Calculated properties

[r2SCAN+rVV10] La₂I₃ (P-3m1): average volume per atom = 36.6 Å^3/atom
[DFT (r2SCAN)] LiAlO₂ (P6₃mc): mass density = 3.38 g/cm^3, formation energy ΔEcp relative to the most competing phases = 40 meV/atom, E_coh = 5.64 eV/atom; vs measured: LiAlO2 (γ, P41212): density = 2.56 g/cm³ (theoretical density)
[DFT-PBEsol] Au₂S (Pn-3m), -1% biaxial strain in the (001) plane: lowest optical-branch frequency at the BZ center (negative for an imaginary mode) = 14.96 cm⁻¹
[hybrid DFT (HSE06)] CsIr(PO₄)₂ (C2/m): formation energy = -1.79 eV/atom
[DFT-PBE] (11-20) CuPt-ordered InAs₀.₅Sb₀.₅ surface (R3m), 4.5 Å film: calculated minimum direct energy gap = 1.668 eV; vs measured: InAs0.5Sb0.5 (alloy, zinc blende, F-43m): band gap = 0.11 eV (film, 5 K, magneto-infrared transmission)
[DFT (r2SCAN)] Sr3Ga2As4 (C2/c) (remark: without LO-TO splitting): top zone-centre optical mode = 238 cm⁻¹
[DFT-PBE] ZnGeN₂ (R-3m), -1.2% biaxial strain in the (0001) plane: calculated VBM–CBM gap = 0.69 eV; vs measured: unstrained ZnGeN2 (Pna21): band gap = 3.2 eV
[DFT (LDA)] B2NP (P3m1): average volume per atom = 8.5 Å^3/atom
[HSE06@PBE] α-BeSO₄, +1.2% biaxial strain in the (001) plane: calculated VBM–CBM gap = 8.98 eV
[DFT-PBEsol] L12 Pt₃In (Pm-3m): average volume per atom = 15.9 Å^3/atom; vs measured: volume = 15.86 Å³/atom (diffraction)
[EAM (force field)] γ-TiCu (P4/nmm), +3% biaxial strain in the (001) plane: average volume per atom = 15.1 Å^3/atom; vs measured: unstrained TiCu (P4/nmm): volume = 14.22 Å³/atom (diffraction)
[SCAN] ordered Sn₀.₅Si₀.₅O₂ (P2₁): calculated minimum direct energy gap = 3.131 eV
[DFT (r2SCAN)] HgPbP₁₄ (Pnma): net magnetic moment μ = 0.00 Bohr magnetons per atom
[r2SCAN+U] Ac₂MgVO₆ (Pmna): mass density = 8.29 g/cm^3, formation energy ΔEcp relative to the most competing phases = 29 meV/atom
[DFT (r2SCAN)] PbNbS2 (P63/mmc): mass density = 6.83 g/cm^3, electronic density of states at the Fermi level N(EF) = 0.26 per eV per atom
[EAM (force field)] hcp Re: average volume per atom = 14.7 Å^3/atom; vs measured: volume = 14.71 Å³/atom (diffraction)
[r2SCAN+rVV10] Ra₂SrCl₆ (I4/mmm): mass density = 4.27 g/cm^3, formation energy ΔEcp relative to the most competing phases = 31 meV/atom, E_coh = 4.39 eV/atom
[hybrid DFT (HSE06)] CsPaSe₃ (Pm-3m): calculated VBM–CBM gap = 1.58 eV
[DFT (r2SCAN)] K₂S₂O₇ (C2/c): net magnetic moment μ = 0.00 Bohr magnetons per atom
[PBE+D3] C₂S₄F₂ (P-1): calculated minimum vertical gap between the valence and conduction bands = 0.84 eV
[DFT (r2SCAN)] Cs₂RbYF₆ (Fm-3m): net magnetic moment μ = 0.00 Bohr magnetons per atom
[r2SCAN0] m-Li₂ZrO₃: calculated minimum vertical gap between the valence and conduction bands = 6.75 eV, mass density = 4.26 g/cm^3, formation energy ΔEcp relative to the most competing phases = -14 meV/atom; vs measured: smallest direct gap = 5.5 eV (powder, UV-vis diffuse reflectance), density = 4.15 g/cm³
[hybrid DFT (HSE06)] Pb₃ZrO₆ (R3): calculated VBM–CBM gap = 3.01 eV
[DFT (r2SCAN)] TiNbSi (P4/mbm): mass density = 5.90 g/cm^3, E_coh = 5.96 eV/atom, electronic density of states at the Fermi level N(EF) = 0.62 per eV per atom
[DFT-PBEsol] BaCo₂As₂ (I4/mmm) (remark: the magnetic order is undecided): maximum magnetic moment on an individual atom = 0.30 μ_B, saturation magnetisation μ_0M_s = 0.08 T, magnitude of the spin polarisation P at the Fermi energy = 31 %, magnetic energy difference ΔE = E_other − EFM (lowest-energy other order) = 1 meV per magnetic atom
[rSCAN] Ga₂AlSbAs₂ (I-4m2): average volume per atom = 24.8 Å^3/atom
[DFT (r2SCAN)] Ag₂NiO₂ (C2/m): average volume per atom = 11.9 Å^3/atom; vs measured: volume = 11.82 Å³/atom (diffraction)
[r2SCAN+D4] ScOBr (P4/nmm): m*_DOS,e = 8.60 m0, closest approach in energy of the next band to the lowest conduction band in the vicinity of the CBM = 0.00 eV, smallest principal value of the conduction-band effective mass tensor = 1.99 m0, heaviest principal electron mass = 7.30 m0, interband spacing to the next-higher band at the electron band edge = 0.17 eV, hole DOS mass = 5.57 m0
[r2SCAN+rVV10] NbSe₂S₂ (P-1): mass density = 4.49 g/cm^3, formation energy ΔEcp relative to the most competing phases = 47 meV/atom, E_coh = 4.35 eV/atom
[DFT (r2SCAN)] LaScSiH (I4/mmm): r2SCAN resistivity of a square wire of width 8 nm at room temperature = 45.2 μΩ·cm
[r2SCAN+rVV10] zincblende BeS: formation energy = -1.24 eV/atom; vs measured: formation enthalpy = -56 kcal/mol (zincblende, 298.15 K, solution calorimetry)
[r2SCAN+U fit to orders, Monte Carlo] LiCoF₄ (P2₁/c): Néel temperature from energy mapping = 119 K; vs measured: Néel temperature = 150 K (by neutron diffraction, on a powder)